Computed values

Calculations on Ge3N4 in P31c with r²SCAN yield a refractive index for light polarized perpendicular to the c axis of 2.190 and a n (E ∥ c) of 2.179. Experimentally, Ge3N4 (Fd-3m) has a refractive index of 2.4 (Brillouin scattering combined with laser ultrasonics).